Reported measurements

compound, source, unit cell volume [Å³]
"H8C3N2O (Fdd2, Z = 8, 180 K, diffraction)", experimental, 1019
"CeMnSi2 (Cmcm, 16 atoms per cell, diffraction)", experimental, 289